DFT results

- MgTe (#166), T = 600 K: r2SCAN+rVV10 median mean free path Λ of thermal energy carriers 30 nm, median group velocity of heat-carrying phonons 1.7 km/s, thermal-conductivity-weighted median phonon lifetime 13 ps
- vertical WSSe/CdPSe₃ heterostructure of monolayers: r2SCAN+rVV10 with HSE06 band edges ΔEc (WSSe relative to CdPSe₃) 0.529 eV
- MnSe (#164), (0001)-plane biaxial strain: -1%: HSE06+BSE binding energy Eb of the lowest-energy direct exciton 0.361 eV, power reflection coefficient at 589 nm 20.07 %, RI at 589 nm 2.623; vs experiment: unstrained MnSe (Fm-3m): refractive index = 2.83 (long-wavelength limit, n infinity)
- scheelite-type ScVO₄ (#88): DFT-r2SCAN (remark: without LO-TO splitting) highest phonon wavenumber at q = 0 (without LO–TO splitting) 839 1/cm; vs experiment: highest zone-centre phonon = 826.1 cm⁻¹ (powder, Raman)